## SrBiO(BO3) (space group P21/c)
r2SCAN results
mean Bader charge (Sr): 1.65 e
mean Bader charge (Bi): 1.94 e
mean Bader charge (B): 2.39 e
mean Bader charge (O): -1.49 e

## Cs2AgF4 (space group No. 64)
r2SCAN results
largest atomic moment: 0.56 μB
magnetisation: 0.08 T
lead of parallel spins over the best other order: 13 meV per magnetic atom
experiment: saturation moment per atom = 0.1286 μB (saturation magnetization)

## Sc3MgN (space group No. 11)
r2SCAN results
volume: 19.1 Å³ per atom

## Cr2TiO4 (space group No. 141), at 300 K
r2SCAN+U results
frequency below which heat is carried (50%): 93 cm-1
frequency below which heat is carried (90%): 248 cm-1